Computed values

We ran r2SCAN+rVV10 on FeGa2Se4 in P-3m1 and found that its mass density is 5.23 g cm⁻³, its energy above the convex hull of competing phases is 30 meV/atom and its crystal binding energy relative to isolated atoms is 3.69 eV per atom.

When CaSe2O5 in Pbcn is calculated with r²SCAN, the specific heat c_v at 298 K is 0.553 J/(g K).

We ran r²SCAN on La4Pd3Ge in Pmm2 and found that its ΔH_f is -0.86 eV per atom.

We ran r²SCAN on Ca3RuCu2 in Cmcm (no spin) and found that its atomic volume is 24.0 Å³/atom.

When ZrW2Mn9 in R-3m is calculated with r²SCAN, the mean atoms-in-molecules (AIM) basin volume for Zr is 14.6 Å3, the mean atoms-in-molecules (AIM) basin volume for W is 18.3 Å3 and the mean atoms-in-molecules (AIM) basin volume for Mn is 12.9 Å3.

When In substituting for Si in C54 TiSi2 in Fddd (1 in 24) is calculated with N12, the mean density of states in a window of roughly ±0.4 eV centred on E_F is 0.414 states/eV per atom.

We ran GGA-PBEsol on CdPbAsP in P-4 ((2,2) superlattice) and found that its ΔH_f is 0.10 eV per atom.

We ran r²SCAN on CdZrO3 in R-3 (P = 6 GPa) and found that its atomic volume is 12.9 Å³/atom.

We ran HSE on NaTaW3O12 in C2 and found that its total magnetic moment per atom is 0.00 μB/atom.

We ran HSE on As52Se48 glass (remark: a learned potential made the glass) and found that its calculated bandgap without tail states is 2.025 eV.

When amorphous La81Al19 oxide is calculated with r2SCAN+rVV10 (remark: a learned potential made the glass), the minimum thermal conductivity at 300 K (Cahill-Pohl model) is 0.76 W/m·K, the high-temperature amorphous limit of thermal conductivity (Cahill–Pohl) is 0.83 W/m·K, the longitudinal sound velocity is 4.80 km s⁻¹ and the transverse speed of sound is 2.39 km s⁻¹.

When Pd2AsTe in P-6m2 is calculated with MACE-MPA-0 (machine-learned potential), the bulk elastic modulus is 113 GPa.

We ran HSE on the (21-34) surface of In3AlO6 in R-3 (ending in In2O3 over In2Al2O6, from the bulk band edges) and found that its E_vac − E_VBM is 7.01 eV.

We ran GW (G₀W₀@r2SCAN) on a sheet of CoI3 in R-3 (2 layers) and found that its calculated minimum direct band gap is 2.405 eV.

We ran r2SCAN+rVV10 on V2Se9 in C2/c and found that its conduction-band density-of-states effective mass is 3.0 m0, its effective conduction band density of states (300 K) is 1.3e+20 cm⁻³, its separation between the lowest conduction band and the next one of the same spin is 0.00 eV, its effective mass of holes is 5.8 m0, its valence-band density-of-states effective mass is 6.8 m0 and its effective density of states at the valence band edge at 300 K is 4.5e+20 cm⁻³.

We ran r²SCAN on Zr2Se in P63/mmc (remark: metallic, and in good metals electrons carry most of the heat) and found that its bulk modulus divided by modulus of rigidity is 2.00, its P-wave velocity V_P is 5.32 km s⁻¹, its shear wave velocity is 2.92 km s⁻¹, its mean sound speed is 3.25 km s⁻¹, its Debye temperature θ_D is 346 K and its minimum lattice thermal conductivity κ_min is 0.79 W/m·K.

When C12H36Cl12O6S6Tc3 in P-1 (at 3 GPa) is calculated with r2SCAN+rVV10, the lattice parameter a is 8.236 Å, the b is 8.532 Å, the cell parameter along the c axis is 12.62 Å, the mass density is 2.337 g cm⁻³, the mean nearest-neighbour (NN) spacing is 1.402 Å and the min. Cl–1NN distance is 2.296 Å. Measurements on C12H36Cl12O6S6Tc3 (P-1) find a = 8.703, b = 8.968, c = 13.901 Å (200 K, X-ray diffraction, on the paper's own axes).

When Au2InGaTe4 in I222 (temperature: 600, bands: hse06, carriers: electrons, doping: 19) is calculated with strained cells' levels (r2SCAN, without spin-orbit coupling), the deformation potential constant E_1 for electrons is 0.6 eV.

When the (100) surface of AgSi2P3 in Imm2 is calculated with r2SCAN+rVV10, the E_vac − E_VBM is 5.36 eV.

We ran PET-MAD-S 1.6 (machine-learned potential) on CaSbO2Cl in P21/m ((001)-plane biaxial strain: -2%) and found that its atomic volume is 18.7 Å³/atom.

When NbCrP in Pnma is calculated with r²SCAN, the mean atoms-in-molecules (AIM) basin volume for Nb is 13.8 Å3, the mean atoms-in-molecules (AIM) basin volume for Cr is 10.5 Å3 and the mean atoms-in-molecules (AIM) basin volume for P is 16.6 Å3.

We ran r²SCAN on U2N2Se in P-3m1 and found that its colour parameter L* is 57.

When MgV6O5F19 in P1 is calculated with r2SCAN+U+rVV10, the total magnetic moment per atom is 0.00 μB/atom.

When W on Ta's site in Sr2CoTaO6 in Fm-3m is calculated with HSE (remark: further charges may be stable), the (0/+) charge transition level above the VBM is 2.68 eV and the (0/+) charge transition level below the CBM is 1.30 eV.